Simulation summary

When AgCuGa₂O₄ in P-6m2 is calculated with DFT-HSE06, the computed band gap is 1.63 eV.
When CrSbS3 in Pnma is calculated with DFT-HSE06, the computed band gap is 1.71 eV. Experiment gives it a band gap of 0.9 eV (resistivity against temperature).
We ran DFT-HSE06 on Sr2MnGe2OS6 in P-421m and found that its computed band gap is 3.46 eV. Experiment gives it a band gap of 3.2 eV (tetragonal).
We ran DD-RSH-CAM on TiS₂O₆ in P-3m1 and found that its computed band gap is 4.47 eV.
We ran DFT-HSE06 on ScNbPt₂Sn₂ in Pmn2₁ and found that its computed band gap is 0.90 eV.
When LaRhPd in Imma is calculated with DFT-r2SCAN, the computed band gap is 0.00 eV.
When Ru₂Ir₃Zn(110) in P4/mmm (film thickness 11.5 Å) is calculated with DFT-HSE06, the computed band gap is 0.00 eV.
When FrSrAsO₄ in P2₁/m is calculated with DFT-HSE06, the computed band gap is 5.45 eV.
We ran DFT-HSE06 on La3Zn2Ga in P4/mmm (-0.75% biaxial strain in the (100) plane) and found that its computed band gap is 0.00 eV.
We ran DFT-r2SCAN on NaLi₂YP₂ in P-3m1 and found that its computed band gap is 0.79 eV.
We ran DFT-r2SCAN on Y₃CSe₂ in Fddd and found that its computed band gap is 0.00 eV.
When BaI₂·2H₂O in C2/c is calculated with DFT-HSE06, the computed band gap is 4.78 eV.
We ran DFT-HSE06 on Cd₂Sn₂STe₃ in P4mm and found that its computed band gap is 0.00 eV.
When Bi4SSeTe4 in R3m is calculated with DFT-HSE06, the computed band gap is 0.49 eV.
We ran DFT-HSE06 on CaAg₂SnBr₆ in R-3 and found that its computed band gap is 3.70 eV.
We ran DFT-HSE06 on FrCu₂Cl₆ in C2/m and found that its computed band gap is 0.63 eV.
When Fe₂(SeO₄)₃ in P2₁/c is calculated with DFT-HSE06, the computed band gap is 3.84 eV.
When Ba₃CoPu₂O₉ in P-3m1 is calculated with DFT-HSE06 (remark: HSE06's gap comes out well under the semilocal one, so its electrons may have settled in another state), the computed band gap is 0.00 eV.
We ran DFT-r2SCAN on Ba4Au3Si20 in Pm-3n and found that its computed band gap is 0.00 eV.
When the (110) surface of CeSiO4 in I41/amd (9.9 Å film) is calculated with mTASK, the computed band gap is 2.16 eV.
When RbPuTeBr₂ in Cmcm is calculated with DFT-HSE06, the computed band gap is 1.19 eV.
We ran DFT-HSE06 on chalcopyrite CuInTe₂ (-2% [100] uniaxial strain) and found that its computed band gap is 0.98 eV. Measurements on unstrained CuInTe2 (I-42d) find a band gap of 0.95 eV.
When Rb₄NiSbCl₁₂ in Cmmm is calculated with DFT-HSE06, the computed band gap is 1.20 eV.
When InSb in I4/m is calculated with HISS, the computed band gap is 0.00 eV. In the lab, InSb (zinc blende, F-43m) shows a band gap of 0.24 eV.